tetragonal lanthanum magnesium oxide (La2MgO4) (space group I4/mmm) by HSE06 → cell volume per atom 14.6 Å³/atom
triclinic yttrium cobalt oxide (Y5Co2O12) (space group P1) by r2SCAN+U → energy separation to the next valence band of the same spin 0.11 eV
Co4NiRhIr2 (space group P4/mmm) by r2SCAN → reflectivity for light of wavelength 450 nm 62 %, reflectivity for light of wavelength 550 nm 64 %, reflectivity for light of wavelength 633 nm 67 %, reflectivity for light of wavelength 650 nm 68 %
tetragonal Ba3Ta2N5F2 (space group I4/mmm) by r2SCAN → net magnetic moment μ 0.03 Bohr magnetons per atom
Zr2Cr3Ir (space group R-3m) by PBEsol → lowest zone-center optical phonon frequency (negative if imaginary) 126.4 cm^-1
Rb2Mg3Br8 (space group C2/m) by HSE06 → calculated E_g 5.13 eV
orthorhombic scandium silver silicide (Sc3Ag4Si4) (space group Immm) by r2SCAN → lightness in the CIE L*a*b* color space 75, CIE 1976 a* coordinate 1, colour coordinate b* 4, C* 4
tetragonal barium lutetium oxide (Ba2Lu2O5) (space group P4/mmm) by LDA → electron effective mass 0.66 m_0
monoclinic potassium lutetium bromide (K3LuBr6) (space group C2/m) by PBEsol → lowest zone-center optical phonon frequency (negative if imaginary) 10.68 cm^-1, average ε_∞ 2.878, directionally averaged long-wavelength refractive index 1.696
monoclinic Bi2RhS4Cl (space group C2/m) by r2SCAN+rVV10 → electron effective mass 0.37 m_0
kawazulite (Bi2Te2Se), -0.75% strain applied along the [1-100] axis by DD-r2SCANH → calculated E_g 0.68 eV [lab value: unstrained Bi2Te2Se (kawazulite, rhombohedral tetradymite-type, R-3m): band gap = 0.3 eV (single crystal, 295 K, infrared reflectance with Kramers-Kronig analysis)]
rhombohedral Ba2Pd6SiSb (space group R-3m) by r2SCAN → bulk modulus B_0 85 GPa
cubic copper gallium chromium selenide (CuGaCr4Se8) (space group F-43m) by r2SCAN → saturation magnetization 0.48 T
LiH2PO3S (space group Cm) by r2SCAN → cell volume per atom 11.7 Å³/atom
orthorhombic Pd6Au5Al intermetallic (space group Immm) by r2SCAN → unscreened free-electron (Drude) plasma energy 5.62 eV, minimum principal-axis bare plasma energy ħω_p,min 5.53 eV, localised surface plasmon Q factor (−ε_1/ε_2) for 633 nm light 0.48, fraction of incident sunlight absorbed by an opaque specimen 36 %, T_vis of a 10 nm film 27 %, width of the photon-energy range with hyperbolic dispersion 0.00 eV
tetragonal Ti3Mn2Pd intermetallic (space group P4/mmm), with the lattice vectors of Hf3Mn2Pd by r2SCAN → average nearest-neighbor distance ⟨d_NN⟩ 2.702 Å, average distance from the Ti site to its first coordination shell 2.915 Å